Simulation summary

According to r2SCAN+U+rVV10, Rb2CuFeCl6 [I4/mmm] has a volumetric mass density of 3.49 g/cm3 and a decomposition energy ΔEd (compound minus competing phases) of 11 meV/atom.

At the GGA-PBEsol level, hexagonal tantalum diboride shows a cell parameter a of 3.086 Å, a lattice constant c of 3.285 Å, a volumetric mass density of 12.42 g/cm3, a mean distance to the closest neighbouring atom of 1.995 Å, a minimum first-shell distance around Ta of 2.423 Å and a maximum first-shell bond length around tantalum of 2.423 Å. Experiment gives it a = 3.065, c = 3.283 Å (C32, 73 at% B, quenched) and a density of 12.6 g/cm³ (AlB2 type, X-ray).

According to HSE06, sodium carbodiimide [C2/m, No. 12] has a calculated band gap of 4.52 eV.

According to GGA-PBE, CaCO3 [P321] has a volumetric mass density of 2.61 g/cm3, a decomposition energy ΔEd (compound minus competing phases) of 7 meV/atom and an energy of cohesion of 6.10 eV/atom. Experimentally, CaCO3 (R-3c) has a cohesive energy of 2849.3 kJ/mol (298 K, standard enthalpy of atomisation). Experimentally, CaCO3 (calcite, R-3c) has a density of 2.72 g/cm³ (specific gravity).

At the GW (G₀W₀@r2SCAN) level, potassium calcium trichloride [R-3, No. 148] shows a calculated band gap of 8.83 eV.

According to GGA-PBEsol, HgCdK2I6 [P4/mmm, No. 123] (at 4.5 gigapascals) has a V/N of 35.4 Å^3/atom.

At the r²SCAN level, CuRu3 [P-6m2, No. 187] (remark: without LO-TO splitting) shows a top zone-centre optical mode of 280 cm⁻¹.

At the r²SCAN level, β-yttrium sulfofluoride shows a calculated Kane energy EP of the lowest direct interband transition of 2.04 eV.

According to PET-OMAD-S (machine-learned potential), Heusler LuPd2In [Fm-3m] has a V/N of 18.1 Å^3/atom.

At the GGA-PBEsol level, fluorite-type strontium dichloride [Fm-3m, No. 225] (uniaxial strain ∥ [111]: -1.5%) shows a calculated smallest valence-to-conduction band gap at the same k-point of 5.341 eV. Experimentally, unstrained SrCl2 (Fm-3m) has a band gap of 7.5 eV (Cl K and L2).

At the PET-OMAD-S (machine-learned potential) level, Ta2HfC3 [I4/mmm, No. 139] shows a heat of formation of -0.82 eV/atom.

At the r2SCAN, of the electrons alone level, BeB2Se4 [P42/m] shows an index of refraction (n) of 1.916 and a double refraction of 0.292.

At the GGA-PBE level, Ga3Cu2Ru [Cmmm, No. 65] shows a heat of formation of -0.18 eV/atom.

At the r²SCAN level, the (100) surface of LaScTe [P4/nmm] (6.7 Å film) shows a work function of 3.07 eV.

At the r²SCAN level, AcAl11GeO17N2 [Cmc21] shows a heat of formation of -3.03 eV/atom.

At the GGA-PBEsol level, CuYSe2 [P3m1, No. 156] shows a PBEsol-BTE average phonon linewidth normalized by frequency at 300 K of 2.5 %, a lowest directional lattice thermal conductivity at 300 K (PBEsol) of 3.42 W/m-K, a PBEsol ratio of κph along the most conductive direction to κph along the least conductive at 300 K of 1.4, a lattice thermal conductivity along the most conductive direction at 300 K from the Boltzmann transport equation with PBEsol of 4.86 W/m-K, a phonon mean free path at 50% cumulative lattice thermal conductivity at 300 K (BTE, PBEsol) of 58.9 nm and an average lattice thermal conductivity of the isotopically pure crystal at 300 K (BTE, PBEsol) of 4.41 W/m-K.

At the r²SCAN level, B2 MnZn [Pm-3m] shows a volumetric mass density of 7.09 g/cm3, an energy of cohesion of 2.46 eV/atom and a DOS at the Fermi level of 0.375 per eV per atom.

According to GGA-PBEsol, RhLaSi3 [I4mm, No. 107] has a heat of formation of -0.91 eV/atom.

At the GGA-PBE level, TiSnPb2O6 [Fm-3m, No. 225] shows a minimum optical phonon frequency ω_min at the Γ point (imaginary modes negative) of -127.9 cm⁻¹.

At the DD-r2SCANH with spin-orbit coupling level, Ti2NbO2N3 [Cmcm] shows an offset of the lowest direct gap above the band gap computed with DD-r²SCANH of 0.00 eV.

At the RPBE level, ZrTa2C3 [I4/mmm] shows a V/N of 11.9 Å^3/atom.

According to vdW-DF-cx, Pt [Fm-3m] has a calculated band gap of 0.00 eV. Experiment gives it a band gap of 0 eV (a metal, no gap).

According to r²SCAN, SrScS2 [R-3m] has a volumetric mass density of 3.75 g/cm3, a decomposition energy ΔEd (compound minus competing phases) of 89 meV/atom, an energy of cohesion of 5.14 eV/atom and a DOS at the Fermi level of 0.45 per eV per atom.

According to r2SCAN+rVV10, aluminium arsenite [R-3, No. 148] has a calculated smallest direct bandgap minus fundamental bandgap of an isolated layer of 0.37 eV, an ionisation energy of a free-standing layer of 6.15 eV, a vacuum level offset ΔE_vac between the two sides of an isolated layer of 0.00 eV, a calculated ΔEg (free-standing 1L − bulk) of 0.98 eV and a 2D magnetization M2D of a freestanding layer of 0 μB per nm².